{"compound": "Hf4SnAsN2", "space_group": "P-6m2", "method": "DFT-r2SCAN", "energy above the convex hull [meV atom⁻¹]": 118, "cohesive energy per atom [eV atom⁻¹]": 6.38, "DOS(E_F) [per eV per atom]": 0.27, "bare linear specific-heat coefficient γ_b [mJ/(mol K²)]": 5.04, "crystallographic density D_x [g/cc]": 12.15, "SOC-corrected formation energy [eV atom⁻¹]": -1.239}
{"compound": "intermetallic Sc₄Rh₂Ga", "space_group": "R3̄m, #166", "method": "DFT-r2SCAN", "energy above the convex hull [meV atom⁻¹]": 96, "cohesive energy per atom [eV atom⁻¹]": 5.02, "DOS(E_F) [per eV per atom]": 0.55, "bare linear specific-heat coefficient γ_b [mJ/(mol K²)]": 9.03, "crystallographic density D_x [g/cc]": 5.65}
{"compound": "intermetallic WCoRuIr", "space_group": "Pmmm, #47", "method": "DFT-r2SCAN", "energy above the convex hull [meV atom⁻¹]": 115, "cohesive energy per atom [eV atom⁻¹]": 6.62, "DOS(E_F) [per eV per atom]": 0.48, "bare linear specific-heat coefficient γ_b [mJ/(mol K²)]": 4.52, "crystallographic density D_x [g/cc]": 16.56, "SOC-corrected formation energy [eV atom⁻¹]": -0.087}
{"compound": "intermetallic BaMg₅In₇", "space_group": "Imm2, #44", "method": "DFT-r2SCAN", "energy above the convex hull [meV atom⁻¹]": 38, "cohesive energy per atom [eV atom⁻¹]": 2.35, "DOS(E_F) [per eV per atom]": 0.36, "bare linear specific-heat coefficient γ_b [mJ/(mol K²)]": 11.2, "crystallographic density D_x [g/cc]": 5.35}
{"compound": "intermetallic MgPdAg", "space_group": "Cm, #8", "method": "DFT-r2SCAN", "energy above the convex hull [meV atom⁻¹]": 60, "cohesive energy per atom [eV atom⁻¹]": 3.31, "DOS(E_F) [per eV per atom]": 0.23, "bare linear specific-heat coefficient γ_b [mJ/(mol K²)]": 1.62, "crystallographic density D_x [g/cc]": 8.11}
{"compound": "lanthanum palladium germanide LaPd₃Ge", "space_group": "Cmcm, #63", "method": "DFT-r2SCAN", "energy above the convex hull [meV atom⁻¹]": 24, "cohesive energy per atom [eV atom⁻¹]": 4.84, "DOS(E_F) [per eV per atom]": 0.54, "bare linear specific-heat coefficient γ_b [mJ/(mol K²)]": 6.40, "crystallographic density D_x [g/cc]": 9.14}
{"compound": "YMg3Rh8", "space_group": "R3m", "method": "DFT-r2SCAN", "energy above the convex hull [meV atom⁻¹]": 40, "cohesive energy per atom [eV atom⁻¹]": 4.80, "DOS(E_F) [per eV per atom]": 0.77, "bare linear specific-heat coefficient γ_b [mJ/(mol K²)]": 21.7, "crystallographic density D_x [g/cc]": 8.37}
{"compound": "Mn4Zn9", "space_group": "I-43m", "method": "DFT-r2SCAN", "energy above the convex hull [meV atom⁻¹]": 62, "cohesive energy per atom [eV atom⁻¹]": 2.05, "DOS(E_F) [per eV per atom]": 0.38, "bare linear specific-heat coefficient γ_b [mJ/(mol K²)]": 11.8, "crystallographic density D_x [g/cc]": 7.21}
{"compound": "intermetallic TbNb₆Sn₆", "space_group": "P6/mmm, #191", "method": "DFT-r2SCAN", "remark": "4f levels left out", "energy above the convex hull [meV atom⁻¹]": 0.0, "DOS(E_F) [per eV per atom]": 0.17, "bare linear specific-heat coefficient γ_b [mJ/(mol K²)]": 5.2, "crystallographic density D_x [g/cc]": 8.53, "SOC-corrected formation energy [eV atom⁻¹]": -0.364}
{"compound": "iridium palladium boride IrPdB", "space_group": "P2₁/m, #11", "method": "DFT-r2SCAN", "energy above the convex hull [meV atom⁻¹]": 29, "cohesive energy per atom [eV atom⁻¹]": 6.08, "DOS(E_F) [per eV per atom]": 0.32, "bare linear specific-heat coefficient γ_b [mJ/(mol K²)]": 2.25, "crystallographic density D_x [g/cc]": 13.66, "SOC-corrected formation energy [eV atom⁻¹]": -0.264}
{"compound": "intermetallic Mg₆InSn", "space_group": "P6̄m2, #187", "method": "DFT-r2SCAN", "energy above the convex hull [meV atom⁻¹]": 42, "cohesive energy per atom [eV atom⁻¹]": 2.10, "DOS(E_F) [per eV per atom]": 0.34, "bare linear specific-heat coefficient γ_b [mJ/(mol K²)]": 6.40, "crystallographic density D_x [g/cc]": 3.55, "SOC-corrected formation energy [eV atom⁻¹]": -0.112}
{"compound": "SrPdAgSi2", "space_group": "I-4m2", "method": "DFT-r2SCAN", "energy above the convex hull [meV atom⁻¹]": 33, "cohesive energy per atom [eV atom⁻¹]": 4.13, "DOS(E_F) [per eV per atom]": 0.40, "bare linear specific-heat coefficient γ_b [mJ/(mol K²)]": 4.65, "crystallographic density D_x [g/cc]": 6.19}
{"compound": "Li2AgIn", "space_group": "F-43m", "method": "DFT-r2SCAN", "energy above the convex hull [meV atom⁻¹]": 0.0, "cohesive energy per atom [eV atom⁻¹]": 2.42, "DOS(E_F) [per eV per atom]": 0.31, "bare linear specific-heat coefficient γ_b [mJ/(mol K²)]": 2.88, "crystallographic density D_x [g/cc]": 5.61}
{"compound": "KCuPuSe₂S", "space_group": "P2₁/m, #11", "method": "r²SCAN+rVV10", "energy above the convex hull [meV atom⁻¹]": 45, "cohesive energy per atom [eV atom⁻¹]": 4.22, "DOS(E_F) [per eV per atom]": 0.49, "bare linear specific-heat coefficient γ_b [mJ/(mol K²)]": 6.90, "crystallographic density D_x [g/cc]": 5.72, "SOC-corrected formation energy [eV atom⁻¹]": -1.349}
{"compound": "intermetallic Ag₆ZnGa₈", "space_group": "R3̄, #148", "method": "DFT-r2SCAN", "energy above the convex hull [meV atom⁻¹]": 77, "cohesive energy per atom [eV atom⁻¹]": 2.70, "DOS(E_F) [per eV per atom]": 0.29, "bare linear specific-heat coefficient γ_b [mJ/(mol K²)]": 10.1, "crystallographic density D_x [g/cc]": 7.88}
{"compound": "lithium plutonium nitride LiPuN₂", "space_group": "I4₁/amd, #141", "method": "DFT-r2SCAN", "energy above the convex hull [meV atom⁻¹]": 0.0, "cohesive energy per atom [eV atom⁻¹]": 4.70, "DOS(E_F) [per eV per atom]": 0.30, "bare linear specific-heat coefficient γ_b [mJ/(mol K²)]": 2.88, "crystallographic density D_x [g/cc]": 8.96, "SOC-corrected formation energy [eV atom⁻¹]": -1.188}
{"compound": "intermetallic Sr₃MgRh₃", "space_group": "Cmcm, #63", "method": "DFT-r2SCAN", "energy above the convex hull [meV atom⁻¹]": 0.0, "cohesive energy per atom [eV atom⁻¹]": 3.65, "DOS(E_F) [per eV per atom]": 0.39, "bare linear specific-heat coefficient γ_b [mJ/(mol K²)]": 6.37, "crystallographic density D_x [g/cc]": 5.73}
{"compound": "intermetallic CaGaSn", "space_group": "P3m1, #156", "method": "DFT-r2SCAN", "energy above the convex hull [meV atom⁻¹]": 66, "cohesive energy per atom [eV atom⁻¹]": 3.26, "DOS(E_F) [per eV per atom]": 0.34, "bare linear specific-heat coefficient γ_b [mJ/(mol K²)]": 2.37, "crystallographic density D_x [g/cc]": 4.85, "SOC-corrected formation energy [eV atom⁻¹]": -0.531}
{"compound": "intermetallic Ti₃Zn", "space_group": "Pm3̄n, #223", "method": "DFT-r2SCAN", "energy above the convex hull [meV atom⁻¹]": 10, "cohesive energy per atom [eV atom⁻¹]": 4.01, "DOS(E_F) [per eV per atom]": 0.94, "bare linear specific-heat coefficient γ_b [mJ/(mol K²)]": 8.84, "crystallographic density D_x [g/cc]": 5.43}
{"compound": "beryllium hafnium telluride BeHfTe", "space_group": "Cmcm, #63", "method": "r²SCAN+rVV10", "energy above the convex hull [meV atom⁻¹]": 0.0, "cohesive energy per atom [eV atom⁻¹]": 5.02, "DOS(E_F) [per eV per atom]": 0.21, "bare linear specific-heat coefficient γ_b [mJ/(mol K²)]": 1.50, "crystallographic density D_x [g/cc]": 8.72, "SOC-corrected formation energy [eV atom⁻¹]": -0.658}
{"compound": "intermetallic CaMgRh", "space_group": "Imma, #74", "method": "DFT-r2SCAN", "energy above the convex hull [meV atom⁻¹]": 55, "cohesive energy per atom [eV atom⁻¹]": 3.43, "DOS(E_F) [per eV per atom]": 0.46, "bare linear specific-heat coefficient γ_b [mJ/(mol K²)]": 3.27, "crystallographic density D_x [g/cc]": 4.47}
{"compound": "AgVS2", "space_group": "P63/mmc", "method": "DFT-r2SCAN", "energy above the convex hull [meV atom⁻¹]": 6, "cohesive energy per atom [eV atom⁻¹]": 4.18, "DOS(E_F) [per eV per atom]": 0.04, "bare linear specific-heat coefficient γ_b [mJ/(mol K²)]": 0.32, "crystallographic density D_x [g/cc]": 5.30}
{"compound": "intermetallic ErTi₂Ga₄", "space_group": "I4/mmm, #139", "method": "DFT-r2SCAN", "energy above the convex hull [meV atom⁻¹]": 7, "DOS(E_F) [per eV per atom]": 0.50, "bare linear specific-heat coefficient γ_b [mJ/(mol K²)]": 8.33, "crystallographic density D_x [g/cc]": 7.37, "total mag. moment w/o 4f contribution [μB per formula unit]": 0.00, "experimental value": "density = 7.32 g/cm³ (YbMo2Al4 type, X-ray density, powder diffraction)"}
{"compound": "intermetallic Rh₄Pt₃Sn", "space_group": "C2/m, #12", "method": "DFT-r2SCAN", "energy above the convex hull [meV atom⁻¹]": 69, "cohesive energy per atom [eV atom⁻¹]": 5.39, "DOS(E_F) [per eV per atom]": 1.44, "bare linear specific-heat coefficient γ_b [mJ/(mol K²)]": 27.20, "crystallographic density D_x [g/cc]": 15.44, "SOC-corrected formation energy [eV atom⁻¹]": -0.142}
{"compound": "intermetallic CrNi₅Ir₂", "space_group": "Pbam, #55", "method": "DFT-r2SCAN", "energy above the convex hull [meV atom⁻¹]": 100, "cohesive energy per atom [eV atom⁻¹]": 5.12, "DOS(E_F) [per eV per atom]": 1.08, "bare linear specific-heat coefficient γ_b [mJ/(mol K²)]": 20.32, "crystallographic density D_x [g/cc]": 12.69, "SOC-corrected formation energy [eV atom⁻¹]": -0.001}
{"compound": "intermetallic Y₆Mg₂₃Zn", "space_group": "Fm3̄m, #225", "method": "DFT-r2SCAN", "energy above the convex hull [meV atom⁻¹]": 6, "cohesive energy per atom [eV atom⁻¹]": 2.28, "DOS(E_F) [per eV per atom]": 0.62, "bare linear specific-heat coefficient γ_b [mJ/(mol K²)]": 43.8, "crystallographic density D_x [g/cc]": 2.62}
{"compound": "intermetallic NiPt", "space_group": "P1, #1", "method": "DFT-r2SCAN", "energy above the convex hull [meV atom⁻¹]": 54, "cohesive energy per atom [eV atom⁻¹]": 5.24, "DOS(E_F) [per eV per atom]": 0.84, "bare linear specific-heat coefficient γ_b [mJ/(mol K²)]": 3.96, "crystallographic density D_x [g/cc]": 15.87, "SOC-corrected formation energy [eV atom⁻¹]": -0.070, "experimental value": "NiPt (P4/mmm): formation enthalpy = -19 kJ/mol (298 K, calorimetry); Pt0.5Ni0.5 (alloy, disordered fcc, Fm-3m): Sommerfeld coefficient = 12.81 mJ/(mol K²) (polycrystal, disordered, low-temperature specific heat)"}
{"compound": "intermetallic Zr₂Mo", "space_group": "C2/m, #12", "method": "DFT-r2SCAN", "energy above the convex hull [meV atom⁻¹]": 101, "cohesive energy per atom [eV atom⁻¹]": 5.63, "DOS(E_F) [per eV per atom]": 1.08, "bare linear specific-heat coefficient γ_b [mJ/(mol K²)]": 7.65, "crystallographic density D_x [g/cc]": 7.53}
{"compound": "intermetallic Mg₄In₄Sn", "space_group": "I4/mmm, #139", "method": "DFT-r2SCAN", "energy above the convex hull [meV atom⁻¹]": 78, "cohesive energy per atom [eV atom⁻¹]": 2.27, "DOS(E_F) [per eV per atom]": 0.36, "bare linear specific-heat coefficient γ_b [mJ/(mol K²)]": 7.74, "crystallographic density D_x [g/cc]": 5.29, "SOC-corrected formation energy [eV atom⁻¹]": -0.080}
{"compound": "SrPt2SnSb", "space_group": "P21/m", "method": "DFT-r2SCAN", "energy above the convex hull [meV atom⁻¹]": 16, "cohesive energy per atom [eV atom⁻¹]": 4.67, "DOS(E_F) [per eV per atom]": 0.40, "bare linear specific-heat coefficient γ_b [mJ/(mol K²)]": 4.70, "crystallographic density D_x [g/cc]": 10.32, "SOC-corrected formation energy [eV atom⁻¹]": -0.852}
{"compound": "intermetallic NiPt₉In₂", "space_group": "P4/mmm, #123", "method": "DFT-r2SCAN", "energy above the convex hull [meV atom⁻¹]": 22, "cohesive energy per atom [eV atom⁻¹]": 5.35, "DOS(E_F) [per eV per atom]": 0.82, "bare linear specific-heat coefficient γ_b [mJ/(mol K²)]": 23.3, "crystallographic density D_x [g/cc]": 18.13, "SOC-corrected formation energy [eV atom⁻¹]": -0.272}
{"compound": "intermetallic La₅In₂Bi₂", "space_group": "Cmce, #64", "method": "r²SCAN+rVV10", "energy above the convex hull [meV atom⁻¹]": 0.0, "cohesive energy per atom [eV atom⁻¹]": 4.40, "DOS(E_F) [per eV per atom]": 0.70, "bare linear specific-heat coefficient γ_b [mJ/(mol K²)]": 14.94, "crystallographic density D_x [g/cc]": 7.24, "SOC-corrected formation energy [eV atom⁻¹]": -0.892}